Simulation summary

Crystal  Space group  Theory  Volume [Å³/atom]  experiment
P4O6  P21/m  r²SCAN+rVV10  14.8  volume 16.60 Å³/atom (diffraction)
Pt2Cu2Zn  R-3m, #166  HISS  13.7  -
Ti3Nb5S12  P321, #150  r²SCAN  18.1  -
Rb2MoF7  Pmn21  r²SCAN+U  18.2  -
L11 PtCu  R-3m  GGA-PBEsol  13.5  -
FeNi5Ir2  Pbam, #55  r²SCAN  11.8  -
BaAgScF6  P-31c, #163  r²SCAN  18.0  -
Ba2LaNbO6  C2/m, #12  PET-OMat-S (machine-learned potential)  16.7  volume 16.10 Å³/atom (diffraction)
chalcopyrite LiGaTe2  I-42d  r²SCAN+rVV10  29.5  -
Ca2MgSiF2  P63/mmc, #194  r²SCAN  19.2  -
LiErS2  R-3m  r²SCAN+rVV10  19.6  -
Rb2LiAlF6  Fm-3m  HSE06  13.5  -
chalcopyrite cadmium germanium phosphide  -  r²SCAN  22.5  volume 22.15 Å³/atom (diffraction)
TiTa2O6  C2/m, #12  r²SCAN  11.5  -
Ca2ZnSO6  R-3  GGA-PBEsol  10.1  -
BaIn2Te4  Cccm, #66  r²SCAN+rVV10  37.8  -